Within r²SCAN, LaPdGe in P63/mmc is found to have a mean atomic volume of 23 Å^3/atom.
orthorhombic Ba2CeThAs4 in Imma, no. 74 was studied in r2SCAN+rVV10, where its mean atomic volume equals 31 Å^3/atom.
Within r²SCAN, monoclinic RhPt2B in Cm, no. 8 is found to have a mean atomic volume of 13 Å^3/atom.
Within r²SCAN, orthorhombic Cu7Ag in Cmmm, no. 65 is found to have a mean atomic volume of 12 Å^3/atom.
Within r²SCAN, monoclinic Na6CdSi2 in C2/m, no. 12 is found to have a mean atomic volume of 26 Å^3/atom.
trigonal ordered In0.25Ga0.75P0.75Sb0.25 in P3m1, no. 156 was studied in LDA, where its mean atomic volume equals 23 Å^3/atom.
monoclinic Co3In2O8 in C2/m, no. 12 was studied in PBEsol, where its mean atomic volume equals 10 Å^3/atom.
Within PET-MAD-S 1.6 (machine-learned potential), orthorhombic ordered In0.75Ga0.25P0.5Sb0.5 in Pmm2, no. 25 is found to have a mean atomic volume of 29 Å^3/atom.
Within r²SCAN, tetragonal MoFe4 in I4/mmm, no. 139 is found to have a mean atomic volume of 12 Å^3/atom.
Within r²SCAN, cubic La4Ge3 in I-43d, no. 220 is found to have a mean atomic volume of 30 Å^3/atom.
cubic Ba4LaZr3O12 in Im-3m, no. 229 was studied in r²SCAN, where its mean atomic volume equals 16 Å^3/atom.
chalcopyrite BeSiAs2 was studied in r2SCAN+rVV10, where its mean atomic volume equals 19 Å^3/atom.
monoclinic Sc6S5 in C2/m, no. 12 was studied in PBEsol, where its mean atomic volume equals 18 Å^3/atom.
Within r²SCAN, orthorhombic WO3 in Pmc21, no. 26 (without spin polarization) is found to have a mean atomic volume of 14 Å^3/atom. Experimentally, WO3 (P21/c) has a volume of 13.24 Å³/atom (diffraction).
cubic Sc4Pd7Ga6 in Im-3m, no. 229 was studied in r²SCAN, where its mean atomic volume equals 16 Å^3/atom.
monoclinic AuPS2 in Cm, no. 8 (ε_[001] = +2.4%, uniaxial) was studied in PET-OMAD-S+D3(BJ) (machine-learned potential), where its mean atomic volume equals 20 Å^3/atom.
naldrettite (Pd2Sb) was studied in r²SCAN, where its mean atomic volume equals 18 Å^3/atom.
beta-W was studied in SevenNet-l3i5 (machine-learned potential), where its mean atomic volume equals 16 Å^3/atom. Experimentally, it has a volume of 16.42 Å³/atom (diffraction).
monoclinic NaSrPS4 in P21/m, no. 11 was studied in r2SCAN+rVV10, where its mean atomic volume equals 24 Å^3/atom.
orthorhombic VFeCoRu in Pmmm, no. 47 was studied in r²SCAN, where its mean atomic volume equals 13 Å^3/atom.
tetragonal MgNbSb in P4/nmm, no. 129 was studied in r²SCAN, where its mean atomic volume equals 21 Å^3/atom.
Within CHGNet 0.3.0 (machine-learned potential), rhombohedral ordered Sn0.2Ge0.8 in R3m, no. 160 (external pressure of 1.5 GPa) (remark: doubtful: it relaxed to a cell whose proportions differ from the given one's by over 8%) is found to have a mean atomic volume of 25 Å^3/atom.
hexagonal SiC in P-6m2, no. 187 (external pressure of 3 GPa) was studied in LDA, where its mean atomic volume equals 12 Å^3/atom. In the lab, SiC (R3m) at ambient pressure shows a volume of 10.36 Å³/atom (diffraction).
C18H12ClN3O3 in P-1 was studied in SevenNet-0+D3(BJ) (machine-learned potential), where its mean atomic volume equals 10 Å^3/atom. Measurements on it find a volume of 10.51 Å³/atom (293 K, diffraction).